Calculated properties

compound  space group  case  theory  remark  result  measured
Cu₂PF  P1̄, #2  no spin  r²SCAN+rVV10  -  energy of formation -0.84 eV per atom  -
KGaUCl₆  P3̄1c, #163  -  r²SCAN+U  -  mean Bader basin volume (K) 22.8 Å³; mean Bader basin volume (Ga) 24.4 Å³; mean Bader basin volume (U) 19.1 Å³; mean Bader basin volume (Cl) 36.6 Å³  -
VFe₄Ga  Cmmm, #65  -  DFT-r2SCAN  -  electrons per atom (filled shells, Ga 4p) 2.9; band centre from the Fermi level (filled shells, Ga 4p) -3.71 eV  -
ZnMnCr₄Se₈  F4̄3m, #216  -  r²SCAN and HSE06  signs depend on the cell's orientation  piezoelectric stress coefficient (e14) 0.03 C/m²  -
C₁₆H₁₃ClFN₃O₂S  P1̄, #2  -  DFT-HSE06  -  calculated least direct gap 2.61 eV; calculated band gap with spin-orbit coupling 2.61 eV  -
Na₂AgNpSe₄  P2/m, #10  -  DFT-r2SCAN  -  calculated band gap 0.00 eV  -
Na₂ZnSiSe₂S₂  C2, #5  -  DFT-r2SCAN  -  lowest optical phonon at the zone centre (negative if imaginary) 66.88 cm⁻¹; mean electronic relative permittivity 4.532; long-wavelength refractive index (mean over directions) 2.129  -
Co2SnGe  P21/c  -  DFT-r2SCAN  -  states at the Fermi level 0.63 per eV per atom  -
Co₂₁Sn₂B₆  Fm3̄m, #225  -  PBEsol+DMFT at 600 K with a fixed double counting, paramagnetic  -  paramagnet's gap by DMFT 0.0 eV; mass enhancement by DMFT 1.79; electronic heat capacity coefficient γ by DMFT, per formula unit 267.6 mJ/(mol K²); largest instantaneous local moment along one axis by DMFT 1.65 μB; paramagnet's largest lasting local moment along one axis by DMFT 0.74 μB  -
Bi2ZnZrO6  R3  electrons  r²SCAN + SOC  -  Seebeck coefficient at 600 K (doping 1e+18 per cm³) -652 μV/K; Seebeck coefficient at 600 K (doping 1e+19 per cm³) -454 μV/K; Seebeck coefficient at 600 K (doping 1e+20 per cm³) -260 μV/K; Seebeck coefficient at 600 K (doping 1e+21 per cm³) -95 μV/K  -
Ni(001) on a Ca-ended orthorhombic perovskite-type CaZrO₃(010) substrate  -  -  r²SCAN+rVV10 with HSE06 band edges  -  electron barrier 2.24 eV  -
ZnInPS  R3m, #160  -  B3LYP  -  calculated least direct gap 1.79 eV; density 4.19 g/cm³; energy above competing phases 58 meV/atom  -
AgPuTe₂  P4̄2₁m, #113  -  DFT-HSE06  -  calculated band gap 1.22 eV  -
Ag2Ga2TeS3  C2  -  strained cells' levels (r²SCAN, without spin-orbit coupling)  -  holes' deformation potential 2.3 eV  -
P4/mmm CoPt(101) on Fd-3m LuIr2(111)  -  -  r²SCAN+rVV10  -  work of separation 4.19 J/m²; shortest distance across 2.68 Å; contact potential 1.14 eV  -
Zr-Cu-Mo-N glass (27 at.% Cu, 26 at.% Mo and 16 at.% N, balance Zr)  -  -  DFT-r2SCAN  a learned potential made the glass  density 7.876 g/cm³; formation energy -0.324 eV/atom  -
aluminum arsenide  -  antisite aluminum on the arsenic sublattice  DFT-HSE06  -  transition level above valence band (-1/-2) 1.80 eV; transition level below conduction band (-1/-2) 0.30 eV  -
BaAu2InSn  P4/nmm  (110) surface, 9.8 Å film  DFT-HSE06  doubtful: it includes the strain energy of another functional's geometry  surface energy 0.60 J/m²  -
CdCN3H6Br3  C2/c  holes  HSE06 + SOC  -  Seebeck coefficient at 900 K (doping 1e+18 per cm³) 773 μV/K; Seebeck coefficient at 900 K (doping 1e+19 per cm³) 575 μV/K; Seebeck coefficient at 900 K (doping 1e+20 per cm³) 376 μV/K; Seebeck coefficient at 900 K (doping 1e+21 per cm³) 174 μV/K  -
La6WO12  R-3  La on W's site  r²SCAN with HSE06 band edges  further charges may be stable  unpaired electrons (charge -2) 1; unpaired electrons (charge -3) 0.00  -
BaHf(BO₃)₂  R3̄c, #167  missing oxygen atom  r²SCAN, against HSE06's band edges  -  defect's donor level, below the conduction-band bottom 3.05 eV; defect's acceptor level, above the valence-band top 5.40 eV; defect's deepest level, from the nearer band edge 3.05 eV  -
low quartz (silica)  -  interstitial potassium next to sulfur substituting for oxygen  DFT-r2SCAN  S_O–K_i(+1) is lower with its parts further apart  binding energy (positive if they attract) (S_O(0) + K_i(+1) → S_O–K_i(+1)) 0.01 eV  -
titanium monosulfide  P6₃/mmc, #194  -  DFT (LDA)  -  density of states within about 0.4 eV of the Fermi level 0.545 states/eV per atom  -
strontium metaniobate  P3̄1m, #162  -1.6% biaxial strain in the (0001) plane  DFT-HSE06  -  calculated smallest direct gap 5.463 eV; energy relative to the unstrained cell 7.921 meV/atom; mean in-plane stress, positive in tension -5.363 GPa  unstrained SrNb2O6 (P21/c): band gap = 4.18 eV (powder, UV-vis diffuse reflectance absorption edge)